Simulation summary

| Crystal | Space group | Case | experiment | Functional | Remark | Result |
|---|---|---|---|---|---|---|
| orthorhombic Bi₃GaS₆ | #36 | - | - | DFT (r2SCAN) | - | powder d 27.2 pm/V; largest d with pump and harmonic polarised alike 38.2 pm/V; Miller ratio 0.027 pm/V |
| orthorhombic ordered Sc₃.₅Ga₁.₅N | #65 | (110) face, outermost layer half a layer of Ga, subsurface Sc and Ga | - | DFT (r2SCAN) | - | tensile surface stress averaged over directions 1.5 N/m |
| RbAg3HfS4 | P-43m | - | - | r²SCAN+rVV10 | - | distance to the next valence band 0.00 eV |
| a-Ge–Te–Se (34 at.% Ge, 15 at.% Te and 51 at.% Se) | - | - | - | r²SCAN+rVV10 | a learned potential made the glass | mean Born charge (Ge) 2.35 e; mean Born charge (Se) -1.42 e; mean Born charge (Te) -0.51 e |
| tetragonal SrNi₄Zn₈ | #139 | v_{Sr} (q = 0), μ_Sr at the Sr-rich limit | - | DFT (r2SCAN) | - | formation energy 1.2 eV |
| cubic Ba₄YSn₃O₁₂ | #229 | - | - | DFT (r2SCAN) | - | magnetisation 0.039 T; spin polarisation at Fermi level -78 % |
| monoclinic Fe₂Pt₄Cu₃ | #12 | - | - | DFT (r2SCAN) | - | mean Bader basin volume (Fe) 9.8 Å³; mean Bader basin volume (Pt) 17.4 Å³; mean Bader basin volume (Cu) 10.7 Å³ |
| tetragonal Ti₃RuAl₂ | #123 | - | - | hybrid DFT (HSE06) | - | volume 16 Å³ per atom |
| hexagonal MoTe₂ | #186 | (0001) face, outermost layer Te, subsurface Mo, Te and Te | - | r²SCAN+rVV10 | - | mean surface energy 0.17 J/m²; cleavage energy 21.1 meV/Å²; mean tensile surface stress averaged over directions 0.1 N/m |
| monoclinic Na₃Sb₃O₆(AsO₄)₂ | #14 | - | - | DFT (r2SCAN) | - | elastic constant (C11) 191 GPa; elastic constant (C12) 19.7 GPa; elastic constant (C13) 51.5 GPa; elastic constant (C22) 226 GPa; elastic constant (C23) 65.5 GPa; elastic constant (C33) 172 GPa |
| tetragonal Al₂SiO | #122 | CB electrons | - | HSE06 + SOC | - | Seebeck coefficient at 300 K (doping 1e+18 per cm³) 21 μV/K; Seebeck coefficient at 300 K (doping 1e+19 per cm³) 16 μV/K; Seebeck coefficient at 300 K (doping 1e+20 per cm³) -36 μV/K |
| hexagonal CaZnGe | #194 | CB electrons | - | r²SCAN + SOC | The undoped crystal's own electrons and holes change the coefficient by 10 μV/K or more up to 10²¹ per cm³ at 300 K, up to 10²¹ at 600 K and up to 10²¹ at 900 K, and the second set's often at heavier doping and lower temperature too. Those values hang on the overlap, and on giving electrons and holes the same relaxation time. r2SCAN can close a real gap. HSE06 gives these bands no gap | highest power factor over relaxation time (300 K) 22 ×10¹⁰ W/(m K² s); highest power factor over relaxation time (600 K) 58 ×10¹⁰ W/(m K² s); highest power factor over relaxation time (900 K) 74 ×10¹⁰ W/(m K² s) |
| tetragonal CuO | #131 | - | CuO (C2/c): Debye temperature = 390 K (calorimetric, low-temperature heat capacity) | DFT (r2SCAN) | - | bulk over shear modulus 5.66; longitudinal sound speed 5.80 km/s; transverse sound speed 2.19 km/s; mean sound speed 2.49 km/s; Debye temperature 336 K; minimum lattice thermal conductivity 1.2 W/(m K) |
| orthorhombic In₂GaP₂As | #71 | pressurized to 5 GPa | - | WC | - | calculated band gap 0.0 eV |
| trigonal CaRu₂O₆ | #162 | - | - | MACE-MPA-0 (machine-learned potential) | - | bulk modulus 68 GPa |
| trigonal ordered Zn₀.₅Hg₀.₅S₀.₂₅Se₀.₇₅ | #156 | +2.4% (0001) biaxial strain | - | B3PW91 | - | calculated band gap 1.1 eV |